At the HSE06 level, GaZnScO4 [Imma, orthorhombic] shows a theoretical band gap of 4.48 eV. According to r²SCAN, PtAg3F7 [Cm, monoclinic] has a theoretical band gap of 1.48 eV. At the HSE06 level, C8H20N6NiS2 [P-1, triclinic] shows a theoretical band gap of 3.62 eV. At the HSE06 level, CsCl-type iron monoaluminide (biaxially strained by -0.8% in the (111) plane) shows a theoretical band gap of 0.00 eV. Measurements on unstrained FeAl (Pm-3m) find a band gap of 0 eV (metallic, no gap). According to r²SCAN, CsBC3BrF9 [P2_13, cubic] has a theoretical band gap of 6.69 eV. At the HSE06 level, Cr2MnTe4 [Fdd2, orthorhombic] shows a theoretical band gap of 0.00 eV. At the PBE0 level, SnHgCuAgS4 [I-4, tetragonal] shows a theoretical band gap of 1.49 eV. At the HSE06 level, rhombohedral lanthanum nickel manganese oxide shows a theoretical band gap of 2.66 eV. Experiment gives La2NiMnO6 (P21/c) a band gap of 1.4 eV. According to TPSS, Cs2InCl5 [P4/mmm] (+1% uniaxial strain along [100], other dimensions held) has a theoretical band gap of 3.34 eV. At the HSE06 level, CoGeIrO6 [P-31c, trigonal] shows a theoretical band gap of 1.17 eV. According to HSE06, Sn2FeF6 [P2_1/c, monoclinic] has a theoretical band gap of 3.52 eV. At the HSE06 level, SnRhPtO6 [P4_2nm, tetragonal] shows a theoretical band gap of 1.42 eV. According to HSE06, Y2NpO6 [Immm] has a theoretical band gap of 2.29 eV. According to PBE0, CuAu-type copper indium disulfide (biaxially strained by -1.6% in the (001) plane) has a theoretical band gap of 1.31 eV. As measured, unstrained CuInS2 (chalcopyrite) has a band gap of 1.5 eV (direct, rounded value). According to HSE06, C28H24Cu2N6O12 [P-1, triclinic] has a theoretical band gap of 3.38 eV. According to r²SCAN, ZnTi6C4 [Cmcm, orthorhombic] has a theoretical band gap of 0.00 eV. At the r2SCAN0 level, ordered In0.8Ga0.2P [I-4, tetragonal] shows a theoretical band gap of 2.50 eV. When In0.8Ga0.2P (alloy, F-43m) is measured, the band gap is 1.54 eV (single crystal, 300 K, direct, absorption). At the r²SCAN level, GaNi4Y [Cmmm, orthorhombic] shows a theoretical band gap of 0.00 eV. According to LDA, Pb3ZnTe4 [P-43m] has a theoretical band gap of 0.00 eV. At the r2SCANh level, Be16Ge15CAs32 [P-4, tetragonal] shows a theoretical band gap of 1.30 eV. At the HSE06 level, VCaF4 [C2/c, monoclinic] shows a theoretical band gap of 3.58 eV. According to HSE06+D3(BJ), C2H2N2S [Pnma, orthorhombic] has a theoretical band gap of 3.16 eV. At the r2SCAN+rVV10 level, SnCaGeCl6 [P4_2nm, tetragonal] shows a theoretical band gap of 3.08 eV. At the r2SCAN+D3(BJ)-ATM level, ordered LiIn0.5Ga0.5S2 [I-4, tetragonal] shows a theoretical band gap of 3.15 eV.